MnS2 (manganese disulfide) (Pnnm) by r2SCAN → convex hull distance ΔE_hull 160 meV atom⁻¹, atomisation energy per atom 3.67 eV atom⁻¹, electronic DOS g(E_F) 0.24 per eV per atom, bare Sommerfeld coefficient 1.71 mJ/(mol K²), ρ 3.78 g/cm³; vs experiment: MnS2 (hauerite (pyrite type), Pa-3): density = 3.463 g/cm³ (natural mineral, specific gravity)
Cr2TaWN4 (P3m1) by PBEsol+DMFT → electronic heat capacity coefficient 10.696 mJ/(mol K²)
SnGe2O6 (C2/c) by PBEsol, harmonic → ω_upper/ω_lower for the first phonon band gap (PBEsol, 1 if none) 1.02, E_ZPE from PBEsol phonons 73.0 meV atom⁻¹, vibrational entropy at 298 K (PBEsol) 177.3 J/(mol K)
Lu3PtAl3Si2 (P-62m) by r2SCAN → convex hull distance ΔE_hull 0.0 meV atom⁻¹, atomisation energy per atom 5.23 eV atom⁻¹, electronic DOS g(E_F) 0.35 per eV per atom, bare Sommerfeld coefficient 7.47 mJ/(mol K²), ρ 8.68 g/cm³, formation energy with SOC -0.925 eV atom⁻¹
CaNi3PtB (P6/mmm) by r2SCAN → convex hull distance ΔE_hull 47 meV atom⁻¹, atomisation energy per atom 5.11 eV atom⁻¹, electronic DOS g(E_F) 0.38 per eV per atom, bare Sommerfeld coefficient 5.40 mJ/(mol K²), ρ 8.92 g/cm³, formation energy with SOC -0.451 eV atom⁻¹
PdTe2 (P-3m1), +1% uniaxial strain along [11-20] by PBEsol+DMFT → electronic heat capacity coefficient 3.534 mJ/(mol K²); vs experiment: PdTe2 (P-3m1): Sommerfeld coefficient = 6 mJ/(mol K²) (from 0.4 to 3 K, from the normal state's heat capacity, on a single crystal)
MoV2S6 (R-3) by PBEsol+DMFT → electronic heat capacity coefficient 20.115 mJ/(mol K²)
filled skutterudite SrFe4Sb12 by r2SCAN → convex hull distance ΔE_hull 41 meV atom⁻¹, atomisation energy per atom 3.10 eV atom⁻¹, electronic DOS g(E_F) 0.28 per eV per atom, bare Sommerfeld coefficient 11.1 mJ/(mol K²), ρ 7.50 g/cm³, formation energy with SOC -0.099 eV atom⁻¹; vs experiment: Sommerfeld coefficient = 87 mJ/(mol K²) (filled skutterudite, C/T extrapolated to 0 K)
Sr2CrPt3As4 (P-4m2) by r2SCAN → convex hull distance ΔE_hull 78 meV atom⁻¹, atomisation energy per atom 4.39 eV atom⁻¹, electronic DOS g(E_F) 0.28 per eV per atom, bare Sommerfeld coefficient 6.7 mJ/(mol K²), ρ 9.21 g/cm³, formation energy with SOC -0.812 eV atom⁻¹
Ta6VFe (Fmmm) by PBEsol+DMFT → electronic heat capacity coefficient 23.800 mJ/(mol K²)
Hf3CBi (Cmcm) by r2SCAN → convex hull distance ΔE_hull 0.0 meV atom⁻¹, atomisation energy per atom 6.38 eV atom⁻¹, electronic DOS g(E_F) 0.41 per eV per atom, bare Sommerfeld coefficient 4.75 mJ/(mol K²), ρ 13.35 g/cm³, formation energy with SOC -0.572 eV atom⁻¹
Ti2Ag3 (I4/mmm) by PBEsol+DMFT → electronic heat capacity coefficient 27.930 mJ/(mol K²)